1. CsNpNbO₆ [Imma]: r2SCAN electron density of states mass 1.9 m_e, effective density of conduction states at 300 K 6.4e+19 per cm³, distance to the next conduction band of its spin 0.02 eV, hole density of states mass 39 m_e, effective density of valence states at 300 K 6.2e+21 per cm³, distance to the next valence band of its spin 0.00 eV
2. MgRh2Ga3 [Cmmm]: r2SCAN formation energy -0.56 eV/atom
3. GeBi₂Te₄ [R-3m], -3.6% strain along [1-100], no Poisson relaxation: rVV10 (remark: without LO-TO splitting) highest zone-center phonon 147 cm-1 [expt.: unstrained GeBi2Te4 (R-3m): highest zone-centre phonon 152 cm⁻¹ (single crystal, 300 K, Raman scattering)]
4. VCoB [Pmma]: r2SCAN states at the Fermi level per eV per atom of its element (V 3d) 0.77, states at the Fermi level per eV per atom of its element (Co 3d) 0.33, states at the Fermi level per eV per atom of its element (B 2p) 0.087
5. CaGe₂O₅ [Pbam], (100) face, terminated by 2 O, with Ca beneath: r2SCAN filled surface states above valence top 0.38 eV, tensile surface stress averaged over directions 0.0 N/m
6. MgV2Te4 [C2/m]: HSE06 formation energy -0.82 eV/atom
7. CrPdFe₂Ni₂ [Imm2]: r2SCAN (remark: not the ground state) highest zone-centre vibration of the computed cell 386.6 cm⁻¹
8. BaLa₂In₂S₇ [Pbam], at the r2SCAN geometry: DD-RSH-CAM with spin-orbit coupling computed least direct gap 2.56 eV
9. Sc3NiGa2Al3 [P31m], Cu substituting for Ga, 1 in 6: PBEsol density of states within about 0.4 eV of the Fermi level 0.397 states/eV per atom
10. LiKHgTe [F-43m]: PET-OMat-S (machine-learned potential) formation energy -0.63 eV/atom
11. LiBa₂ReN₄ [P2₁/m], K_Ba, site multiplicity 2, Wyckoff letter e, coordinates 0.69 0.25 0.42: HSE06 (remark: further charges may be stable) transition level above valence band (0/-1) 0.48 eV, transition level below conduction band (0/-1) 2.34 eV
12. KClF₂ [R-3m], Se_Cl, site fraction 1/8: r2SCAN+D3(BJ)-ATM net spin moment of the cell 1 μB, largest spin moment on one atom 0.358 μB